Simulation summary

HSE06 hybrid DFT predicts that LiPuAs2 in Pm has a theoretical bandgap energy of 0.0 eV. GGA-PBEsol predicts that KLaBaF6 in P3 has a D_calc of 4.933 g cm⁻³, an average distance from each atom to its closest neighbor of 2.483 Å, an a-axis length of 6.599 Å, a lattice parameter c of 3.832 Å and a mean distance between the barium site and the 9 closest atoms of 2.679 Å. r2SCAN meta-GGA predicts that S on O's site in amorphous TeO2 (mean over sites) (remark: the same calculation in HSE06 failed its lab check; a learned potential made the glass) has an ε(2+/1+) − Ev of 1.39 eV, an ε(1+/0) − Ev of 0.48 eV, an ε(0/1-) − Ev of 2.62 eV and an ε(2+/0) − Ev of 0.93 eV. r²SCAN+rVV10 gives monoclinic ITeV in P2_1/m a formation energy of -0.6 eV/atom. r2SCAN meta-GGA gives tetragonal MnPdTi4 in P4/mmm a Re(ε) at 633 nm of -3.6 and an imaginary part of the dielectric function at 633 nm of 20. GGA-PBEsol predicts that Sr2AlNbO6 in I4/m (+2.4% uniaxial strain along [110], other dimensions held) has a lowest zone-center optical phonon frequency (negative if imaginary) of -58.05 cm-1, a ⟨ε∞⟩ of 4.638 and a n∞ (orientational average) of 2.154. r²SCAN with HSE06 band edges gives the V_O defect in monoclinic Ag6O20Te4W3 in C2/c (at (0.21, 0.06, 0.34), Wyckoff 8f, μi from equilibrium with the crystal's decomposition phases) (remark: further charges may be stable) an energy of formation for net charge +2 with the electron chemical potential at the VBM of -0.91 eV and an energy of formation for net charge 0 with the electron chemical potential at the VBM of 2.27 eV. r2SCAN meta-GGA gives hexagonal OsSc6Te2 in P-62m an electric field gradient Vzz at Te of -6.98 ×10²¹ V/m² and a tellurium electric field gradient (EFG) asymmetry parameter of 0.00. r²SCAN+U predicts that monoclinic LuO4W in P2/c has a thermal expansion coefficient along the a axis at 300 K of 2.7 10⁻⁶/K, a linear thermal expansion coefficient αb at 300 K of 12.7 10⁻⁶/K and a coefficient of thermal expansion (CTE) in the c direction at 300 K of 4.8 10⁻⁶/K. r²SCAN+rVV10 gives tetragonal AgIn3P2Te2 in P-4m2 a pressure coefficient of the band gap dE_g/dP of 62.2 meV/GPa, a theoretical band gap volume deformation potential of -3.49 eV, a theoretical hydrostatic deformation potential of the lowest direct gap (dE/d ln V) of -3.49 eV and an incompressibility K of 56.2 GPa. r2SCAN meta-GGA gives rhombohedral Mo6S6Se2Th in R-3 a formation energy of -1.0 eV/atom. r2SCAN meta-GGA predicts that Zr6RuBi2 in P-62m has a N(EF) including spin-orbit coupling of 0.90 per eV per atom. r²SCAN with HSE06 band edges gives F on O's site in Ca2Ge3O8 in C2/m (site 4i at 0.39 0 0.54) a number of unpaired electrons in the +1 charge state of 0.00, a number of unpaired electrons in the 0 charge state of 1 and a number of unpaired electrons in the -1 charge state of 0.00. optB88-vdW predicts that orthorhombic AlVW in Cmcm has an average volume per atom of 15 Å³ per atom. HSE06 hybrid DFT gives cubic Ir3Mn4Rh4RuSi4 in P-43m a density of states within about 0.4 eV of the Fermi energy of 0.116 states/eV per atom, a spin polarisation of the electronic states near the Fermi level of 74.88 % and a maximum spin magnetic moment on a single atom of 4.065 μ_B. r2SCAN meta-GGA gives Sc2Pt3Si5 in Cmc21 an unscreened Drude plasma energy of 1.66 eV, a lowest of the three principal unscreened plasma energies of 1.10 eV, a lowest plasmon excitation energy of 19.73 eV, a solar energy absorption of an opaque layer of 49 %, a light transmittance τv of a 10 nm layer of 20 % and a width of the hyperbolic region of 0.00 eV. r2SCAN meta-GGA predicts that tetragonal CdF2I2Rb2 in I4/mmm (remark: doubtful) has a hole effective mass mh* harmonically averaged over directions of 1.645 mₑ. r2SCAN meta-GGA predicts that rhombohedral AlGaHfMgO6 in R3 has an a-axis length of 5.079 Å, a lattice parameter c of 13.54 Å, a D_calc of 6.512 g cm⁻³ and an average distance from each atom to its closest neighbor of 1.930 Å. GGA-PBEsol predicts that the (110) monoclinic C2Ta2Ti surface in C2/c (4.4 Å slab) has a density of states within about 0.2 eV of the Fermi energy of 0.440 states/eV per atom. r²SCAN+rVV10 predicts that tetragonal Bi4SnSr2 in I4/mmm has an electronic density of states at the Fermi level N(EF) of 0.45 per eV per atom. r²SCAN+rVV10 predicts that the BAs(111)B (F-43m)/BeS(111)A (F-43m) interface, coincidence cell 4 has a work of separation per unit area of 2.83 J/m^2 and a minimum atom–atom distance between film and substrate of 2.10 Å. r²SCAN+SOC predicts that hole-type charge carriers in orthorhombic Ba2Ge in Pnma (remark: The undoped crystal's own electrons and holes change the coefficient by 10 μV/K or more up to 10¹⁸ per cm³ at 300 K, up to 10¹⁹ at 600 K and up to 10²⁰ at 900 K, and the second set's often at heavier doping and lower temperature too. Those values, of which some even have their sign reversed, hang on the gap, and on giving electrons and holes the same relaxation time. r2SCAN usually makes a gap too narrow. HSE06 gives these bands a gap of 0.33 eV) has a Seebeck coefficient at 300 K and a carrier concentration of 1e+18 cm⁻³ of 368 uV/K, a Seebeck coefficient at 300 K and a carrier concentration of 1e+19 cm⁻³ of 238 uV/K, a Seebeck coefficient at 300 K and a carrier concentration of 1e+20 cm⁻³ of 86 uV/K and a Seebeck coefficient at 300 K and a carrier concentration of 1e+21 cm⁻³ of 59 uV/K. r2SCAN meta-GGA predicts that InAlN2 in I-42d has a main Raman peak position of 599 cm-1, an area percentage of the strongest Raman peak of 57, a Raman efficiency (strongest line) of 350 ×10⁻⁹ per cm per sr, a spectrally integrated Raman efficiency (all bands) of 600 ×10⁻⁹ per cm per sr and an average electronic contribution to the dielectric constant of 5.60. r²SCAN with HSE06 band edges predicts that Si(110) with a Sc5Si3 overlayer, with Ca segregated at the interface (remark: this method failed its lab check) has a Schottky barrier to the conduction band of 0.17 eV and a Schottky barrier to the valence band of 0.95 eV. r²SCAN+U predicts that AgMnV2O7 in C2 has a bulk modulus divided by modulus of rigidity of 2.82, a longitudinal speed of sound of 5.35 km s⁻¹, a transverse wave speed cT of 2.63 km s⁻¹, an average elastic wave velocity vm of 2.95 km s⁻¹, a Debye temperature θD of 373 K and a minimum phonon thermal conductivity of 1.1 W/(m·K). r2SCAN meta-GGA gives thortveitite-type O7Si2Y2 (+2% (001) biaxial strain) an a-axis length of 7.022 Å, a cell parameter along the b axis of 9.171 Å, a lattice parameter c of 4.635 Å, a D_calc of 3.941 g cm⁻³, an average distance from each atom to its closest neighbor of 1.746 Å and a shortest Y nearest-neighbour distance of 2.257 Å. When O7Si2Y2 (C2/m) is measured, a = 6.875, b = 8.97, c = 4.721 Å (powder diffraction, on the paper's own axes). When unstrained O7Si2Y2 (β, C2/m) is measured, the density is 4.02 g/cm³ (theoretical (X-ray) density). GGA-PBEsol gives Sc2PdAg in P4/mmm (remark: without LO-TO splitting) a highest Γ-point phonon frequency of 250 cm-1. r2SCAN meta-GGA gives the (101) surface plane of pekovite (B2O8Si2Sr) (top layer half a layer of O, then Sr) a Δz of surface O (positive away from the slab center) of 0.01 Å. r²SCAN+U gives tetragonal Co2O5Sr2 in P4/mmm an in-plane (ab) hole effective mass of 3.2 mₑ and a hole effective mass along the c axis of 12 mₑ. r2SCAN meta-GGA predicts that MgScGaS4 in Pnma has an electric field gradient Vzz at Mg of 0.135 ×10²¹ V/m², a magnesium electric field gradient (EFG) asymmetry parameter of 0.51, a magnitude of CQ(Mg) of 0.650 MHz, a Mg NQR frequency ν_NQR (highest line) of 0.186 MHz, an electric field gradient Vzz at Sc of 0.57 ×10²¹ V/m² and a scandium electric field gradient (EFG) asymmetry parameter of 0.84. r²SCAN+rVV10 with HSE06 band edges gives the Ga_Be defect in alpha-BeCl2 a number of unpaired electrons in the +1 charge state of 0.00, a number of unpaired electrons in the 0 charge state of 1, a number of unpaired electrons in the -1 charge state of 0.00 and a number of unpaired electrons in the -3 charge state of 0.00. GGA-PBEsol gives triclinic BiIn2Ni6SbSn4 in P1 a formation energy of -0.2 eV/atom.